Calculated properties

crystal & space group & case & theory & remark & top zone-centre optical mode [cm⁻¹] & lab value \\
\hline
1T-NbTe2 & P-3m1 & +2.25% uniaxial strain along [11-20] & HSE06+D3(BJ) & without LO-TO splitting & 280 & unstrained NbTe2 (monoclinic distorted 1T, C2/m): highest zone-centre phonon 254.1 cm⁻¹ (Raman spectroscopy) \\
Cs3K2AgSb2 & R-3m & -1.5% biaxial strain in the (0001) plane & DFT (PBEsol) & without LO-TO splitting & 181 & - \\